Calculations on Ni4IrCu3 intermetallic [#13] with DFT (r2SCAN) yield an electronic density of states at the Fermi level N(EF) of 0.83 per eV per atom.

With DFT (r2SCAN), we obtain for Nd3CuSiS7 [#173] an electron DOS effective mass of 1.3 m0, an effective conduction band density of states (300 K) of 3.6e+19 per cm³, a gap to the next-higher conduction band of 0.57 eV, a valence-band hole effective mass of 2.1 m0, a valence-band density-of-states effective mass of 3.2 m0 and an effective density of states at the valence band edge at room temperature of 1.4e+20 per cm³.

Calculations on hafnium nickel silicide (HfNi2Si2) [#139] with PBEsol + SOC yield an unscreened plasma energy ħω_pl of 5.4 eV, a r.m.s. band velocity at the Fermi level of 0.55 ×10⁶ m/s, a N(EF) for both spins of 0.49 per eV per atom, a dimensionless electron–phonon coupling (EPC) strength λ of 0.29, a transport electron-phonon coupling constant of 0.32 and a phonon energy at which the cumulative transport electron-phonon coupling reaches half its total of 16 meV.

With MN12-SX, we obtain for magnesium cadmium zinc telluride (Mg2CdZnTe4) [#25] ([010]–[100] shear strain: +2.25%) a calculated band gap of 2.33 eV.

Calculations on AuPS2 [#6] (at a temperature of 600 K) with r²SCAN+rVV10 yield a 50% quantile of the κL-weighted phonon frequency distribution for a 100 nm grain size of 106 cm-1 and a 90% quantile of the κL-weighted phonon frequency distribution for a 100 nm grain size of 227 cm-1.

With r²SCAN with HSE06 band edges, we obtain for P_{In} in indium aluminum phosphide (InAl2P3) [#9] (remark: further charges may be stable) an ε(2+/1+) − Ev of 1.03 eV, an Ec − ε(2+/1+) of 1.29 eV, an ε(1+/0) − Ev of 1.36 eV and an Ec − ε(1+/0) of 0.96 eV.

Calculations on calcite-type GaBO3 [#167] with r²SCAN shifted to the HSE06 gap yield an ordinary index no at 589 nm (E ⊥ c) of 1.84 and a refractive index nc at 589 nm of 1.76.

With DFT (r2SCAN), we obtain for Ni4GeSi3 [#11] a volume-normalized absorption cross section of a small nanosphere in water (400–700 nm) of 14 μm²/μm³ and a volume-normalized absorption cross section of a small nanosphere in water (700–1350 nm) of 7.0 μm²/μm³.

Calculations on holes in cesium thulium sulfide (CsTmS2) [#166] with hybrid DFT (HSE06) yield a Seebeck coefficient at 600 K and a carrier concentration of 1e+18 cm⁻³ of 671 uV/K, a Seebeck coefficient at 600 K and a carrier concentration of 1e+19 cm⁻³ of 474 uV/K, a Seebeck coefficient at 600 K and a carrier concentration of 1e+20 cm⁻³ of 280 uV/K and a Seebeck coefficient at 600 K and a carrier concentration of 1e+21 cm⁻³ of 126 uV/K.

With DFT (r2SCAN), we obtain for hafnium tin oxide (HfSnO4) [#14] a volume per atom of 12.1 Å³/atom.

With hybrid DFT (HSE06), we obtain for tetragonal InGaAs2 (112) [zincblende (110)] covered by tetragonal ZnSnP2 (110), lattice match 2 (remark: not checked against measurements) a valence band offset of ZnSnP2 with respect to InGaAs2 of -0.43 eV and a conduction band offset of ZnSnP2 with respect to InGaAs2 of 0.71 eV.

Calculations on VSeBr [#12] with r²SCAN+rVV10 yield a Curie transition temperature of 271 K, a TMF of 1230 K, a TCW of 1230 K and a spin-wave bandwidth of 589 meV.

With r²SCAN+rVV10, we obtain for (H3O)C2O2Cl3·5H2O [#2] a convex hull distance ΔE_hull of 97 meV atom⁻¹, a crystal binding energy relative to isolated atoms of 3.74 eV per atom and a ρ of 1.71 g cm⁻³.

Calculations on CaMnNiAs2 [I-4m2] with DFT (r2SCAN) (remark: metallic, and in good metals electrons carry most of the heat) yield a K/G of 2.48, a P-wave velocity VP of 4.01 km/s, a transverse sound velocity of 2.05 km/s, an average elastic wave velocity vm of 2.30 km/s, a Debye temperature of 261 K and a lower limit of lattice thermal conductivity of 0.66 W/m-K.

With Boltzmann equation in the hybrid HSE06, we obtain for copper palladium oxide (CuPdO2) [#98] (temperature: 300) a mean ratio of phonon linewidth to phonon frequency at room temperature from the Boltzmann equation with HSE06 force constants of 0.50 % and a ratio of coherences' conductivity κC to total lattice thermal conductivity at room temperature (Boltzmann equation, HSE06) of 0.28 %.

With hybrid DFT (HSE06), we obtain for cesium scandium cadmium chloride (CsScCdCl6) [#149] a calculated direct gap Eg,dir of 5.187 eV, a G_Hill of 6.00 GPa, a Hill-averaged Young's modulus of 15.90 GPa, an elastic modulus C11 of 30.94 GPa, an elastic modulus C12 of 15.38 GPa and an elastic modulus C13 of 9.79 GPa.

With r²SCAN+U, we obtain for thallium bismuth nickel oxide (TlBi2NiO6) [#146] a magnetization M of 0.30 Bohr magnetons per atom.

With PET-OMAD-S (machine-learned potential), we obtain for Cs3Rb3Bi2 intermetallic [#156] (under biaxial strain of +1.6% in the (0001) plane, other dimensions fixed) an E_strained − E_unstrained of 1.971 meV atom⁻¹ and an avg. in-plane stress (+ = tension) of 0.355 GPa.

With DFT (r2SCAN), we obtain for EuPS3 [#14] (at a temperature of 300 K) a phonon frequency below which 50% of the heat is carried of 27 cm-1 and a phonon frequency below which 90% of the heat is carried of 53 cm-1.

With DFT (r2SCAN), we obtain for Sc2CoRh intermetallic [#123] a magnetization M of 0.08 Bohr magnetons per atom.

Calculations on the 119Sn Mössbauer spectrum of AgZnSn [C2/m] with DFT (r2SCAN) yield a Sn isomer shift relative to CaSnO3 or SnO2 of 2.48 mm/s, a ΔEQ(Sn) of -0.50 mm/s, an EFG Vzz (Sn) of 5.85 ×10²¹ V/m² and a tin electric field gradient (EFG) asymmetry parameter of 0.41.

With r²SCAN0, we obtain for orthorhombic OsB2 a bulk modulus K of 347 GPa. Experimentally, it has a bulk modulus of 343 GPa (equation of state).

With r²SCAN+rVV10, we obtain for Fm-3m TiC(100) on Cmc21 MoP2(010) an interfacial work of separation of 1.67 J m⁻², a shortest nearest-neighbor distance across the interface of 1.77 Å and a ΔΦ (TiC relative to MoP2) of -0.346 eV.

With DFT (r2SCAN), we obtain for BaPd2Au intermetallic [#166] a Pd quadrupolar coupling constant CQ (absolute value) of 207 MHz and a highest Pd NQR frequency of 62.1 MHz.